Simulation summary

A (110) slab of tetragonal As4 Mo5 [I4/m] (top layer As, then Mo) was studied in r2SCAN, where its WF equals 4.19 eV.
tetragonal In2 Mg1 Zr1 [P4/mmm] was studied in r2SCAN, where its volume-specific absorption cross-section σ_abs/V of a small sphere in H₂O (400–700 nm) equals 13 μm²/μm³ and its volume-specific absorption cross-section σ_abs/V of a small sphere in H₂O (700–1350 nm) equals 5.6 μm²/μm³.
In experiments on CdP2 (Pna21) at ambient pressure, the volume is 23.07 Å³/atom (diffraction). Within HSE06, CdP2 [Pna21] (at 1 GPa) is found to have an average volume per atom of 23.1 Å^3/atom.
In the lab, K1 Te1 (P63/mmc) shows a volume of 42.70 Å³/atom (diffraction). orthorhombic K1 Te1 [Pbam] was studied in PBEsol, where its average volume per atom equals 34.2 Å^3/atom.